Computed values

Pd4Se (Fdd2) / r2SCAN / imaginary dielectric function ε2 (interband only) at 3 eV: 13 / imaginary dielectric function ε2 (interband only) at 5 eV: 4.6
Sr2AuIn3 intermetallic (No. 8) / Eliashberg theory (on r²SCAN's linear response, with PBEsol's spin-orbit correction) / r2SCAN electronic specific heat coefficient γ, including any spin-orbit correction: 9.54 mJ/(mol K²) / Tc (anisotropic Eliashberg, r2SCAN, any SOC correction included): 0.2 K / λep (r2SCAN, with any SOC correction): 0.41 / r2SCAN-based isotropic Migdal–Eliashberg critical temperature corrected for spin-orbit interaction where applicable: 0.2 K / clean-limit λL (r2SCAN, SOC-corrected where applicable): 69 nm / ξ_clean (r²SCAN, incl. spin-orbit coupling correction, if any): 2602 nm
C6H10O2N2·H2O (P-1) / r²SCAN+rVV10 / V/N: 8.0 Å³ per atom; vs measured: volume 8.55 Å³/atom (diffraction)
LaOs4As12 (lanthanum osmium arsenide) (No. 204), at 3 GPa / LDA / mean density of states in a window of roughly ±0.4 eV centred on EF: 0.580 states/eV per atom
In6NSb5 (No. 47) / PBEsol (remark: doubtful) / Im(ñ) at 589 nm: 5.389
PrCuIn intermetallic (No. 189) / r2SCAN / EPC constant λ: 0.43 / relative contribution of the three lowest phonon branches to λ: 28 % / Tc (superconducting, no 4f moments): 0.30 K / anisotropic-gap critical temperature with the 4f electrons treated as non-magnetic: 0.39 K / McMillan Tc neglecting 4f magnetic moments: 0.35 K / Tc (Allen-Dynes, no 4f moments): 0.35 K
ordered Hg0.5Zn0.5Se (No. 8) / r²SCAN+rVV10 shifted to the HSE06 gap / calculated optical absorption onset relative to Eg: 0.09 eV / photon energy hν at the 10 per micron onset of direct absorption: 2.35 eV / α_direct at λ = 589 nm: 8.1 per μm / ideal solar conversion efficiency of a 0.5 micron thick PV cell without phonon-assisted absorption: 27.5 %
Li2MnV(PO4)2F2 (No. 2) / r²SCAN+U / total magnetic moment per atom: 0.00 Bohr magnetons per atom
MgZnSe2 (Cm), Se on Zn's site, site 2a at 0.75 0 0.25 / r²SCAN+rVV10 with HSE06 band edges (remark: further charges may be stable) / trap level Et − Ev (+2/+1): 0.32 eV / trap depth Ec − Et (+2/+1): 2.68 eV / trap level Et − Ev (+1/0): 0.84 eV / trap depth Ec − Et (+1/0): 2.15 eV / trap level Et − Ev (0/−2): 1.97 eV / trap depth Ec − Et (0/−2): 1.02 eV
Sc3SiTe2 (No. 12) / GAM / mean density of states in a window of roughly ±0.4 eV centred on EF: 0.411 states/eV per atom
InAl2N3 (indium aluminum nitride) (No. 9) / r2SCAN / nb: 2.262
Pb2CdOsO6 (lead cadmium osmium oxide) (No. 14) / r2SCAN / total magnetic moment per atom: 0.20 Bohr magnetons per atom
CaZnAl intermetallic (No. 62) / r2SCAN / B0: 53 GPa
Ti2NbZn6 intermetallic (No. 191) / r2SCAN / Curie-Weiss temperature θCW: 87 K
ZnWN2 (zinc tungsten nitride) (No. 194) / r2SCAN (remark: without LO-TO splitting) / highest phonon wavenumber at q = 0 (without LO–TO splitting): 745 cm-1
Ni4CuAu intermetallic (No. 164), 2 + 2 superlattice / OFR2 / calculated VBM–CBM gap: 0.00 eV